Calculations on BiBO3 [P2_1/c, No. 14] with r²SCAN yield a me* at 5° from the (100) plane normal of 0.85 m_0, an electron effective mass along the b axis of 1.6 m_0 and a me* (5° from [001]) of 2.1 m_0.
With r²SCAN, we obtain for L21 MgNi2Sn(111) (outermost layer Ni, subsurface Sn) a work function of 4.40 eV.
With r²SCAN, we obtain for calcium magnesium titanium oxide (CaMgTi2O6) [R3, No. 146] an elastic stiffness C11 of 318 GPa, an elastic stiffness C12 of 142 GPa, an elastic stiffness C13 of 80.3 GPa, an elastic stiffness C33 of 229 GPa, an elastic stiffness C44 of 67.8 GPa and an elastic stiffness C14 of 11.6 GPa.
Calculations on Cu3VTe2Se2 [Cmm2, No. 35] with r²SCAN yield a n (E ∥ a) of 3.088, a refractive index for light polarized along the b axis of 2.961 and a refractive index nc (E ∥ c) of 2.946.
Calculations on francium indium bromide (Fr2InBr5) [I4mm, No. 107] with r²SCAN+rVV10 shifted to the HSE06 gap yield a photon energy at which the direct absorption coefficient reaches 1 μm⁻¹ of 3.84 eV, a calculated absorption onset energy minus bandgap of 0.16 eV, a photon energy at which the direct absorption coefficient reaches 10 μm⁻¹ of 4.47 eV, a direct absorption coefficient at 589 nm of 0.00 per μm and an ideal solar cell efficiency for a 0.5 μm thick absorber with direct absorption only of 0.2 %.
With r²SCAN, we obtain for Zr2PTe [R3m, No. 160] an average Bader charge of Zr of 1.56 e, an average Bader charge of P of -1.95 e and an average Bader charge of Te of -1.17 e.
Calculations on C8H8BiCl3N4 [P-1] with r²SCAN+rVV10 yield a bulk-to-shear modulus ratio of 2.53, a longitudinal acoustic velocity of 3.03 km s⁻¹, a transverse sound velocity of 1.54 km s⁻¹, a vm of 1.73 km s⁻¹, a ΘD of 220 K and a κph,min of 0.62 W m-1 K-1.
Calculations on Au substituting for Ga in beta-GaSe [P63/mmc] (1 in 16) with rVV10 (remark: doubtful) yield a substitution energy E_sub of 1.77 eV.
Calculations on SrSc2Pd3 [P4/mmm] with r²SCAN yield an electric field gradient (EFG) Vzz at strontium nuclei of -8.77 ×10²¹ V/m², a ηQ(Sr) of 0.00, an abs(CQ) for Sr of 64.7 MHz, a highest Sr NQR frequency of 10.8 MHz, an electric field gradient (EFG) Vzz at scandium nuclei of 1.19 ×10²¹ V/m² and a ηQ(Sc) of 0.00.
With LAK, we obtain for potassium lead chloride (KPb2Cl5) [P2_1/c, No. 14] a calculated direct gap Eg^dir of 4.37 eV. Experimentally, it has a band gap of 4.79 eV (monoclinic).
Calculations on Ra2HgO2I2 [C2/m, No. 12] with HSE yield a calculated direct gap Eg^dir of 4.36 eV, a calculated energy gap including spin-orbit interaction of 3.93 eV and a calculated Eg^dir (with SOC) of 4.01 eV.
With r²SCAN+D3(BJ), we obtain for 1T-ZrTe2 [P-3m1] (-0.8% uniaxial strain along [1-100]) an average volume per atom of 30.6 Å³ per atom.
With r²SCAN, we obtain for La3Ag2Zn2Si4 [Immm] an interband ε2 at 3 eV of 14 and an interband ε2 at 5 eV of 7.8.
With r²SCAN+U, we obtain for FeV(PO4)2 [P1] an elastic stiffness C45 of -6.7 GPa, an elastic stiffness C46 of -5.4 GPa and an elastic stiffness C56 of 4.8 GPa.
With r²SCAN, we obtain for manganese boride (MnB4) [Pnnm, No. 58] an elastic stiffness C44 of 256 GPa, an elastic stiffness C55 of 258 GPa and an elastic stiffness C66 of 243 GPa.
With r²SCAN shifted to the HSE06 gap+SOC, we obtain for BiTeSe [C2/m, No. 12] a principal index of refraction at λ = 589 nm with vibration direction 41° from c of 4.10, a refractive index at 589 nm for light polarized along b of 4.62 and a RI at 589 nm (vibration direction 24° from a) of 4.67.
With r²SCAN, we obtain for the Sr-Ir-Zn compound SrIr2Zn9 [I4_1/amd, No. 141] an interband ε2 at 0.5 eV of 101, an interband ε2 at 0.75 eV of 65, an interband ε2 at 1 eV of 47, an interband ε2 at 1.25 eV of 29, an interband ε2 at 1.5 eV of 24 and an interband ε2 at 2 eV of 16.
With r²SCAN+rVV10, we obtain for rubidium tin fluoride (RbSnF3) [Pmmn, No. 59] a rubidium 4p occupation number per atom of 6.0, a band center ε_4p − E_VBM of occupied Rb states of -8.70 eV, a tin 5s occupation number per atom of 1.6, a band center ε_5s − E_VBM of occupied Sn states of -3.12 eV, a tin 5p occupation number per atom of 1.0 and a band center ε_5p − E_VBM of occupied Sn states of -2.66 eV.
With r²SCAN, we obtain for Zn2SnO4 [Cmmm] (at 300 K) a κph of 13 W m-1 K-1, a phonon thermal conductivity of the isotopically pure crystal of 13 W m-1 K-1, a κph with boundary scattering for 100 nm grains of 8.1 W m-1 K-1, a phonon thermal diffusivity Dph of 4.7 mm²/s, a constant-volume heat capacity of 2.77 MJ/(m³ K) and a heat-capacity-weighted mean anharmonic linewidth relative to frequency (%) of 2.4.
With WC, we obtain for L12 TiPd3 [Pm-3m, No. 221] (+2% equibiaxial strain in (001)) an average volume per atom of 14.7 Å³ per atom. As measured, unstrained TiPd3 (Pm-3m) has a volume of 13.94 Å³/atom (diffraction).
With r²SCAN, we obtain for zinc gallium chromium selenide (Zn2GaCr3Se8) [R-3m, No. 166] a root mean square atomic displacement (Zn, ∥ c, 298 K) of 0.100 Å, a square root of the mean-square displacement (MSD) of Zn along an axis normal to c at 298 K of 0.097 Å, a root mean square atomic displacement (Ga, ∥ c, 298 K) of 0.089 Å, a square root of the mean-square displacement (MSD) of Ga along an axis normal to c at 298 K of 0.109 Å, a root mean square atomic displacement (Cr, ∥ c, 298 K) of 0.080 Å and a square root of the mean-square displacement (MSD) of Cr along an axis normal to c at 298 K of 0.080 Å.
Calculations on double perovskite Y2NiMnO6 (evaluated at temperature T = 600 K) with r²SCAN+U yield an a-axis lattice thermal conductivity of 3.7 W m-1 K-1, a κL,b of 3.6 W m-1 K-1 and a lattice part of the thermal conductivity along c of 3.8 W m-1 K-1.
Calculations on Zr3N4 [Fd-3m] with HSE06+SOC yield a S_undoped(900 K) with DOS scattering of -859 uV/K.
With r²SCAN, we obtain for the RhAs–β-Ga2O3 (-201) interface an interface energy E_int of 1.59 J/m^2.